DFT results

According to r2SCAN meta-GGA, B3 AgF has an average volume per atom of 19.1 Å³ per atom. In the lab, AgF (Fm-3m) shows a volume of 14.89 Å³/atom (diffraction).
According to r2SCAN meta-GGA, Sb₂Te₂Se (No. 160) (temperature: 300, doping: 20) has an electron m*_cond at n = 10²⁰ cm⁻³ and 300 K of 0.64 mₑ, a Fermi surface complexity factor at room temperature for an electron concentration of 10²⁰ cm⁻³ of 0.3, an n-type PF_max (best axis, 300 K, τ = 10 fs) of 7.5 μW/(cm K²), an inertial (conductivity) effective mass at room temperature with 10²⁰ holes/cm³ of 0.41 mₑ, a p-type Fermi surface complexity factor Nv*K* at 10²⁰ cm⁻³ and 300 K of 3.4 and a p-type PF_max (best axis, 300 K, τ = 10 fs) of 11.2 μW/(cm K²).